DFT results

We ran MACE-MPA-0 (machine-learned potential) on tetragonal Ni2RuW (space group No. 123) and found that its bulk modulus is 259 GPa. When MoNiP8 (space group P-31c) is calculated with r2SCAN, the mean phonon frequency (Mo) is 168 cm-1, the mean phonon frequency (Ni) is 242 cm-1 and the mean phonon frequency (P) is 317 cm-1. We ran r²SCAN+U on Ba2MnF6 (space group I4/mmm) and found that its formation energy is -3.76 eV/atom. When orthorhombic Rh2BaO4 (space group No. 59) is calculated with r2SCAN, the electron mass (along b) is 1.2 m_e, the electron mass (along c) is 1.2 m_e and the electron mass (along a) is 1.5 m_e. When hexagonal Mo3BaTe3 (space group No. 176) is calculated with r²SCAN+rVV10, the mean on site force constant (Ba) is 52 N/m, the mean on site force constant (Mo) is 243 N/m and the mean on site force constant (Te) is 99 N/m. When tetragonal Au4Mg3 (space group No. 139) is calculated with r2SCAN, the colour CIELAB (L*) is 92, the colour CIELAB (a*) is 1, the colour CIELAB (b*) is 0.00 and the colour CIELAB (C*) is 1. When rhombohedral Zn3Mg2S3Te2 (space group No. 160) is calculated with r2SCAN, the lowest optical phonon at the zone centre (negative if imaginary) is 29.78 cm⁻¹. We ran r²SCAN+rVV10 on orthorhombic BiLa4NTe (space group No. 63) and found that its quadrupole coupling size (N) is 0.046 MHz, its highest NQR line (N) is 0.046 MHz, its field gradient Vzz (Te) is -8.01 ×10²¹ V/m² and its field gradient's asymmetry (Te) is 0.19. When a neutral missing C atom in monoclinic Na2CS3 (sodium thiocarbonate) (space group No. 15) (36-atom cell) is calculated with HISS, the calculated widest gap near the Fermi level is 2.417 eV and the calculated gap between filled and empty levels is 2.417 eV. When RbPrSe2(0001) on top of DyCl3(010) is calculated with r²SCAN+rVV10, the work of separation is 0.196 J/m², the shortest distance across is 3.35 Å and the interface dipole is -1.92 eV. When rhombohedral NbZr3C2N2 (space group No. 166) is calculated with r2SCAN, the nearest neighbours (Nb–C) is 2.27 Å, the nearest neighbours (Zr–C) is 2.29 Å and the nearest neighbours (Zr–N) is 2.29 Å. When the (001) face of tetragonal NH4AlF4 (ammonium tetrafluoroaluminate) (space group No. 135) (terminated by a half layer of H, with a half layer of N, a half layer of H and F beneath, from the bulk band edges) is calculated with r²SCAN+rVV10, the surface ionization energy is 6.41 eV. We ran revTPSS, Reuss's bound, as under hydrostatic pressure on rhombohedral BFO (space group No. 161) and found that its bulk modulus is 112 GPa. Measurements on it find a bulk modulus of 100 GPa (powder, synchrotron XRD in a diamond anvil cell at room temperature). We ran r2SCAN on orthorhombic AlAu2Ca (space group No. 62) and found that its spin polarisation of the current, negative for the minority spin is 0.00 %, its lowest plasma frequency of any direction is 2.91 eV, its highest plasma frequency of any direction is 4.87 eV, its resistivity times mean free path is 21.8 10⁻¹⁶ Ω m², its resistivity times mean free path, along the best axis is 14.5 10⁻¹⁶ Ω m² and its resistivity times mean free path, along the worst axis is 33.7 10⁻¹⁶ Ω m². We ran MACE-MPA-0 (machine-learned potential) on monoclinic ZnCd3Se3Te (space group No. 8) (-1.5% uniaxial strain along [100]) and found that its lowest optical phonon at the zone centre (negative if imaginary) is 32.42 cm⁻¹. When hexagonal CsCuBr3 (cesium copper tribromide) (space group No. 194) is calculated with PBEsol, the magnetic moment is 0.12 μB/atom. When triclinic C13H9N3O4Se (space group No. 2) is calculated with r²SCAN+rVV10, the energy above hull is 359 meV/atom, the cohesive energy is 5.11 eV/atom and the density is 1.91 g/cm³. We ran r²SCAN+U on double perovskite WNiCa2O6 (remark: without scattering by spins) and found that its lattice thermal conductivity along a at 300 K by the Boltzmann equation in r2SCAN+U is 5.07 W/(m K), its lattice thermal conductivity along b at 300 K by the Boltzmann equation in r2SCAN+U is 4.67 W/(m K), its lattice thermal conductivity along c at 300 K by the Boltzmann equation in r2SCAN+U is 5.23 W/(m K), its lattice thermal conductivity in its best direction at 300 K by the Boltzmann equation in r2SCAN+U is 5.60 W/(m K) and its mean lattice thermal conductivity with one isotope of each element at 300 K by the Boltzmann equation in r2SCAN+U is 5.12 W/(m K). When amorphous (ZnO)0.785(SnO2)0.168(In2O3)0.047 is calculated with r²SCAN+rVV10 (remark: a learned potential made the glass), the density is 5.932 g/cm³, the Young's modulus is 102.910 GPa, the mean coordination of the cations is 4.596, the mean bond length is 2.026 Å and the formation energy is -1.628 eV/atom. We ran r²SCAN+rVV10 on orthorhombic Nd2BaS4 (100) (space group No. 62) (remark: perhaps lowered by a distortion) and found that its surface energy is 0.73 J/m2. When trigonal TiSTe (space group No. 164) is calculated with rVV10, the lowest optical phonon at the zone centre (negative if imaginary) is 32.09 cm⁻¹. When CrFe2CoP2 (space group Pmc21) is calculated with r2SCAN, the elastic constant (C44) is 108 GPa, the elastic constant (C55) is 107 GPa and the elastic constant (C66) is 87.4 GPa. We ran r²SCAN+U on orthorhombic terbium manganite and found that its shear modulus is 79 GPa and its Young's modulus is 206 GPa. When an Au(111)/Sr-terminated orthorhombic perovskite-type SrHfO3(010) stack is calculated with r²SCAN+rVV10 with HSE06 band edges, the electron barrier is 3.78 eV.